proustite (silver orthothioarsenite) by SevenNet-0 (machine-learned potential) (remark: doubtful: it relaxed to a cell whose proportions differ from the given one's by over 8%) -> mean atomic volume 23.1 Å3/atom; vs measured: volume = 21.03 Å³/atom (300 K, diffraction)